{"formula": "Ga4AlP5", "sg": "Imm2", "xc": "PET-OMat-S (machine-learned potential)", "E_form [eV atom⁻¹]": -0.46}
{"formula": "PdCo4", "sg": "#139", "xc": "rev-vdW-DF2", "remark": "doubtful: it includes the strain energy of another functional's geometry", "E_form [eV atom⁻¹]": 0.06}
{"formula": "ordered Hf0.5Ti0.5Mn", "sg": "#225", "xc": "DFT-r2SCAN", "E_form [eV atom⁻¹]": -0.04}
{"formula": "GaLaCa2O", "sg": "#123", "xc": "DFT-r2SCAN", "E_form [eV atom⁻¹]": -1.54}
{"formula": "Ag11As", "sg": "C2/m", "case": "no spin", "xc": "DFT-r2SCAN", "E_form [eV atom⁻¹]": 0.04}
{"formula": "MgTiPt14", "sg": "P4/mmm", "xc": "DFT-r2SCAN", "E_form [eV atom⁻¹]": -0.40}
{"formula": "Al3Ni2Ce", "sg": "#191", "xc": "r²SCAN+D3", "E_form [eV atom⁻¹]": -0.60}
{"formula": "InBi2Te3SeCl", "sg": "#8", "xc": "rev-vdW-DF2", "remark": "doubtful: it includes the strain energy of another functional's geometry", "E_form [eV atom⁻¹]": -0.39}
{"formula": "Ti15Co3N11", "sg": "#123", "xc": "DFT-r2SCAN", "E_form [eV atom⁻¹]": -1.57}
{"formula": "GaZn3Rh2Ca2", "sg": "#8", "xc": "DFT-r2SCAN", "E_form [eV atom⁻¹]": -0.52}
{"formula": "Ti2Hf2N", "sg": "#65", "xc": "DFT-HSE06", "E_form [eV atom⁻¹]": -0.79}
{"formula": "Zn11Mg2", "sg": "#200", "xc": "DFT-r2SCAN", "E_form [eV atom⁻¹]": -0.08, "measured": "formation enthalpy = -116.5 kJ/mol (298 K, acid solution calorimetry)"}
{"formula": "ZnAg2SiSSe3", "sg": "#8", "xc": "BEEF-vdW", "E_form [eV atom⁻¹]": -0.39}
{"formula": "TcNiO5", "sg": "#15", "xc": "r²SCAN+U", "E_form [eV atom⁻¹]": -1.23}
{"formula": "BiInHgTe", "sg": "#65", "xc": "r²SCAN+rVV10", "E_form [eV atom⁻¹]": -0.03}
{"formula": "Sr2BaGe4", "sg": "#71", "xc": "DFT-r2SCAN", "E_form [eV atom⁻¹]": -0.65}
{"formula": "CuZrGeSi", "sg": "#129", "xc": "DFT-r2SCAN", "E_form [eV atom⁻¹]": -0.53}
{"formula": "Cs2Sb2B2O7", "sg": "#164", "xc": "DFT-r2SCAN", "E_form [eV atom⁻¹]": -2.01}
{"formula": "CrBiBPTe6", "sg": "#148", "xc": "r²SCAN+rVV10", "E_form [eV atom⁻¹]": -0.18}
{"formula": "Pd3MgB", "sg": "#140", "xc": "DFT-r2SCAN", "E_form [eV atom⁻¹]": -0.47}
{"formula": "V2FeCu5", "sg": "P-4m2", "xc": "MACE-MPA-0 (machine-learned potential)", "E_form [eV atom⁻¹]": 0.12}
{"formula": "Co5MnGe3", "sg": "#193", "xc": "DFT-r2SCAN", "E_form [eV atom⁻¹]": -0.02}
{"formula": "GaLaBa2Te3Se2", "sg": "#46", "xc": "DFT-r2SCAN", "E_form [eV atom⁻¹]": -1.67}
{"formula": "Al3Rh5", "sg": "#65", "xc": "optB86b-vdW", "remark": "doubtful: it includes the strain energy of another functional's geometry", "E_form [eV atom⁻¹]": -0.73}
{"formula": "C2H5O6P", "sg": "#14", "xc": "r²SCAN+rVV10", "E_form [eV atom⁻¹]": -1.22}
{"formula": "Ca4NiO6", "sg": "R-3c", "xc": "DFT-r2SCAN", "E_form [eV atom⁻¹]": -2.64}
{"formula": "C12H14Cl2N4Pd2", "sg": "#14", "xc": "r²SCAN+rVV10", "E_form [eV atom⁻¹]": -0.10}
{"formula": "LaNi6Ga6", "sg": "Immm", "xc": "DFT-r2SCAN", "E_form [eV atom⁻¹]": -0.42}
{"formula": "α-AgSbS2", "sg": "#15", "case": "C2/c starting geometry", "xc": "PET-OMat-S (machine-learned potential)", "E_form [eV atom⁻¹]": -0.20, "measured": "AgSbS2 (phase not stated): formation enthalpy = -103 kJ/mol, or -0.267 eV/atom (298 K, EMF)"}
{"formula": "gamma′-PdFe3N", "xc": "DFT-r2SCAN", "E_form [eV atom⁻¹]": -0.15}
{"formula": "ZrRu2Si2", "sg": "I4/mmm", "xc": "vdW-DF", "remark": "doubtful: it includes the strain energy of another functional's geometry", "E_form [eV atom⁻¹]": -0.62}
{"formula": "AcKSiO4", "sg": "#62", "xc": "DFT-r2SCAN", "E_form [eV atom⁻¹]": -3.21}